DFT results

crystal	symmetry	case	theory	result	experiment
tetragonal I₄Lu₂O₂Zn	No. 115	-	DFT (r2SCAN)	volume 27.9 Å³/atom	-
orthorhombic GeScY	No. 62	ISPIN = 1	DFT (r2SCAN)	density 4.95 g/cm³; cohesive energy 4.81 eV/atom; states at Fermi level 1.07 per eV per atom	-
monoclinic Ag₃BiCl₆	No. 12	-	DFT (r2SCAN)	volume 25.5 Å³/atom	-
trigonal AgScSe₂	No. 164	biaxially strained by +1.5% in the (0001) plane	DFT (PBEsol)	lattice constant a 3.914 Å; lattice constant c 6.375 Å; density 6.100 g/cm³; mean distance to the nearest neighbour 2.744 Å; shortest distance from Sc to its first shell of neighbours 2.722 Å; longest distance from Sc to its first shell of neighbours 2.722 Å	unstrained AgScSe2 (orthorhombic, AgErSe2 type, P212121): density = 5.33 g/cm³ (X-ray density)
wurtzite boron nitride	-	[112̄0]–[0001] shear strain: +1.5%	DFT (PBEsol)	lowest optical phonon at the zone centre (negative if imaginary) 468.0 cm⁻¹; mean lattice thermal conductivity at 300 K 711.1 W/(m K); lattice thermal conductivity across the c axis at 300 K 725.6 W/(m K); lattice thermal conductivity along the c axis at 300 K 682.0 W/(m K); mean lattice thermal conductivity at 300 K with a single isotope of each element 1318 W/(m K)	unstrained BN (P63/mmc): thermal conductivity = 4.8 W/(m K) (along c, 295 K, time-domain thermoreflectance); unstrained BN (h-BN, P63/mmc): thermal conductivity = 602 W/(m K) (in the basal plane, 298 K, trilayer, uncertainty 247); unstrained BN (zinc blende, F-43m): thermal conductivity = 7.4 W/(cm K), or 740 W/(m K) (300 K, highest experimentally achieved)
rhombohedral AcGaO₃	No. 167	-	DFT (r2SCAN)	magnetic moment 0.00 μB/atom	-
arsenolite (As4O6)	Fd-3m	-	r²SCAN+rVV10	density 4.03 g/cm³; energy above competing phases 8 meV/atom; cohesive energy 4.22 eV/atom	density = 3.86 g/cm³ (cubic), cohesive energy = 4.1007 eV per atom (arsenolite, 0 K)
RbSnCl3	R3m	-	DFT (r2SCAN)	density 2.92 g/cm³; energy above competing phases 58 meV/atom; cohesive energy 3.15 eV/atom	-
Heusler MnRu₂Sb	-	-	DFT (r2SCAN)	density 10.51 g/cm³; energy above competing phases -72 meV/atom; cohesive energy 4.83 eV/atom; states at Fermi level 0.41 per eV per atom	-
orthorhombic As₃Ca₂Mn₂Sb	No. 44	transition: Néel	r²SCAN+rVV10 fit to orders, mean field	mean-field Néel temperature by the fit to orders 1404 K	-
monoclinic O₇P₂Te	No. 14	-	hybrid DFT (HSE06)	calculated least direct gap 5.47 eV	-
cubic Ba₂LuO₆V	No. 225	-	hybrid DFT (HSE06)	calculated band gap 2.86 eV	-
rhombohedral AsGeMgP	No. 160	(112̄0) face, 8.0 Å thick	DFT (PBEsol)	surface energy 0.37 J/m2	-
Na2BaZn	Fm-3m	-	DFT (r2SCAN)	volume 32.8 Å³/atom	-
tetragonal CuRuTa₂	No. 139	-	DFT (PBEsol)	density of states within about 0.2 eV of the Fermi level 0.706 states/eV per atom; mean Fermi velocity 4.767 10⁵ m/s; shear modulus (Hill average) 60.29 GPa; Young's modulus (Hill average) 166.6 GPa; elastic constant C11 260.0 GPa; elastic constant C12 236.8 GPa	-
tetragonal AgF₄La	No. 123	-	DFT (r2SCAN)	density 5.57 g/cm³; energy above competing phases 58 meV/atom	-